Calculated properties

Calculations on Zr2CTe in P63/mmc with GGA-PBEsol yield a bulk modulus of 149 GPa.

Calculations on chalcopyrite NaPN2 in No. 122 with DD-r2SCANH yield a computed band gap of 7.4 eV.

Calculations on a neutral zirconium monovacancy in ZrMoSi in No. 62 (under zirconium-rich conditions) with r²SCAN (remark: ends as Mo on Zr's site, 3.4 Å from a vacancy of Mo) yield a change of net moment of 0.0 μB.

Calculations on Ta2FeAl3 in No. 194 with r²SCAN yield a sizes of spin moments (with spin-orbit coupling, Fe) of 2.20 μB.

With HSE, we obtain for a neutral sulfur monovacancy (site 1 of 2) in TlFeS2 in No. 12 (32-atom supercell) a net spin moment of the cell of 28 μB and a largest spin moment on one atom of 3.418 μB.

With GGA-PBEsol, we obtain for MgLaCu2P2 in P-3m1 an energy of formation of -0.8 eV per atom.

With PET-OMAD-S (machine-learned potential), we obtain for Pd2AuSi4 in No. 166 a bulk modulus of 141 GPa.

Calculations on LiMg2ScSe4 in P2/m with r²SCAN yield an electrons per atom (filled shells, Sc 3d) of 1.6, an electrons per atom (filled shells, Se 4p) of 5.2 and a band centre from the valence band top (filled shells, Se 4p) of -2.24 eV.

With HSE, we obtain for a hydrogen interstitial in AgTaS3 in No. 63 a transition level above valence band (+1/0) of 0.36 eV and a transition level below conduction band (+1/0) of 0.03 eV.

Calculations on ThFe4Al8 in I4/mmm with r²SCAN yield a lead of parallel spins with both orders on one structure of -20.9 meV per magnetic atom, a change of the lead of parallel spins for each 1% more volume of -1.38 meV per magnetic atom, an excess volume of parallel spins over the opposed order of -0.38 % and a size of the moments with parallel spins over that in the opposed order of 0.98.

Calculations on RbIn2UBr6 in No. 146 with r2SCAN+U yield an electron density of states mass of 3.6 m_e, an effective density of conduction states at 300 K of 1.7e+20 per cm³, a distance to the next conduction band of its spin of 0.03 eV, a distance to the conduction bottom of the other spin of 0.09 eV, a hole density of states mass of 9.0 m_e and an effective density of valence states at 300 K of 6.8e+20 per cm³.

Calculations on In on Hf's site next to Si on Hf's site in monoclinic HfO2 in P21/c with HSE (remark: the host may rearrange around In_Hf–Si_Hf(+1)) yield a net spin moment (charge +1) of 2 μB.

With r²SCAN, we obtain for Co5Li in No. 123 a volume of 11 Å³ per atom.

Calculations on Cu2MgSiTe4 in No. 121 with an optimally tuned hybrid (PBE-based) yield a tuned share of exact exchange at short range of 34.2 % and a spread of the Wannier function that it's tuned on of 3.02 Å².

Calculations on Y3BiSe2 in No. 164 with r2SCAN+rVV10 yield an electrons per atom (filled shells, Y 4d) of 2.1, an electrons per atom (filled shells, Bi 6s) of 1.6, a band centre from the Fermi level (filled shells, Bi 6s) of -11.45 eV, an electrons per atom (filled shells, Bi 6p) of 3.8, a band centre from the Fermi level (filled shells, Bi 6p) of -2.84 eV and an electrons per atom (filled shells, Se 4p) of 4.6.

Calculations on Tl2GaAlTe4 in No. 121 with HSE yield a computed least direct gap of 0.97 eV and a computed band gap with spin-orbit coupling of 0.77 eV.

With r²SCAN, we obtain for AlTi2O4 in No. 227 a ratio of the second-greatest to the greatest of the three principal plasma energies of 1, a share of sunlight that a flat surface absorbs of 52 %, a transmittance of daylight through a film 10 nm thick of 79 %, a plasmonic quality −ε1/ε2 at 633 nm of 1.01, a reflectance at 633 nm of 55 % and a mean ε2 of the transitions between bands from 800 to 2500 nm of 22.0.

Calculations on TmCo3Be2 in No. 191 with r2SCAN, harmonic yield a top of the phonon spectrum by r2SCAN of 574 cm⁻¹, a lowest phonon among the waves that double the cell (negative if imaginary) by r2SCAN of 53 cm⁻¹, a ratio of the lowest phonon gap's upper edge to its lower (1 if there is no gap) by r2SCAN of 1.2 and a harmonic heat capacity per volume at 298 K by r2SCAN of 2.866 MJ/(m³·K).

With r2SCAN+rVV10, we obtain for tetragonal Fe2B (under 4 GPa) a density of states within about 0.2 eV of the Fermi level of 0.475 states/eV per atom, a spin polarisation near the Fermi level of -49.65 % and a largest spin moment on one atom of 2.415 μB. Experimentally, Fe2B (tetragonal CuAl2-type, I4/mcm) at ambient pressure has an ordered moment of 1.9 μB (for Fe).

Calculations on Mg6IrAg3 in No. 11 with r²SCAN yield a states at the Fermi level per eV per atom of its element (Ir 5d) of 0.40 and a states at the Fermi level per eV per atom of its element (Ag 4d) of 0.026.

Calculations on NaWO2N in No. 15 with r2SCAN+rVV10 yield a computed band gap of 3.3 eV.

Calculations on YMnPaO6 in No. 149 with r2SCAN+U yield a nearest neighbours (Mn–O) of 1.93 Å, a nearest neighbours (Pa–O) of 2.20 Å and a nearest neighbours (Y–O) of 2.22 Å.

Calculations on Mn3Cr2O8 in No. 12 with HSE yield a computed least direct gap of 2.97 eV.

With r²SCAN, we obtain for NbVGa in Imma a plasma frequency of 3.21 eV, a rms Fermi velocity of 3.06 ×10⁵ m/s, a resistivity times mean free path of 15.9 ×10⁻¹⁶ Ω m², a lowest plasma frequency of 2.83 eV, a highest plasma frequency of 3.83 eV and a resistivity times mean free path along best axis of 11.6 ×10⁻¹⁶ Ω m².